Q: What does r²SCAN give for RbK2LuV2O8 (P-3m1)?
A: The bulk modulus B_0 is 54 GPa.

Task: estimate the r²SCAN result for amorphous Si0.64Y0.3Ti0.06O1.85 (remark: a learned potential made the glass).
Answer: per-atom formation energy -3.179 eV/atom

Task: estimate the r²SCAN result for Al2B3As3Sb2 (Imm2) (+3% uniaxial strain along [010]).
Answer: a 3.683 angstrom, b lattice parameter 3.871 angstrom, cell length c 27.33 angstrom, calculated density 4.727 g/cm^3, average distance from each atom to its closest neighbor 2.253 angstrom and shortest Al–neighbor distance in the first coordination shell 2.426 angstrom

Q: What does r²SCAN give for ScMoAl2 intermetallic (Immm, orthorhombic)?
A: The optical dielectric constant (real part, 633 nm) is 8.6 and the imaginary part of the dielectric function at 633 nm is 26.

Q: What does r2SCAN+rVV10 give for C32H36Cl2N4O4Ru (P-1)?
A: The zz component of the Ru electric-field-gradient tensor in its principal axis system is 17.1 ×10²¹ V/m², the quadrupole asymmetry parameter for ruthenium is 0.55, the Ru NQCC (absolute value) is 190 MHz, the highest Ru NQR frequency is 54.2 MHz, the zz component of the Cl electric-field-gradient tensor in its principal axis system is 14.4 ×10²¹ V/m² and the quadrupole asymmetry parameter for chlorine is 0.23.

Q: What does r2SCAN+rVV10 give for the sodium thallium indium chloride NaTl2InCl6 (I4/m, tetragonal)?
A: The basal-plane hole effective mass is 4.9 mₑ and the m*_h,∥c is 3.2 mₑ.

Q: What does r²SCAN give for Ba3Sr4(BO3)3F5 (P63mc)?
A: The average volume per atom is 14.7 Å³/atom.
As measured, Ba3Sr4(BO3)3F5 (P63mc) has a volume of 14.86 Å³/atom (293 K, diffraction).

Q: What does r2SCAN+rVV10 give for Ba2In2Bi5 intermetallic (P4/mmm, tetragonal)?
A: The bare conduction-electron plasma energy E_p is 4.56 eV, the minimum unscreened ħω_p over polarizations is 3.29 eV, the lowest plasmon energy is 11.03 eV, the LSPR quality factor −ε′/ε″ (λ = 633 nm) is 0.50, the solar absorptivity of the opaque material is 33 % and the daylight transmittance of a 10 nm film is 24 %.

Q: What does EAM (force field) give for NiAg intermetallic (Pmma, orthorhombic)?
A: The bulk modulus B_0 is 125 GPa.

Task: estimate the LDA result for the lead mercury telluride Pb2Hg3Te5 (I-4m2, tetragonal) (remark: doubtful: it includes the strain energy of another functional's geometry).
Answer: enthalpy of formation -0.04 eV/atom

Task: estimate the r2SCAN+rVV10 result for TbHoNCl3 (C2/m, monoclinic).
Answer: electron effective mass along b 0.92 mₑ, electron effective mass in a direction tilted 14 degrees from the a axis 1.4 mₑ and electron effective mass at 14° from c* 4.3 mₑ

Q: What does r²SCAN give for the lanthanum palladium platinum boride La3Pd9PtB2 (P-3m1, trigonal)?
A: The average Bader volume of La is 20.8 Å³, the average Bader volume of Pd is 19.3 Å³, the average Bader volume of Pt is 23.1 Å³ and the average Bader volume of B is 6.8 Å³.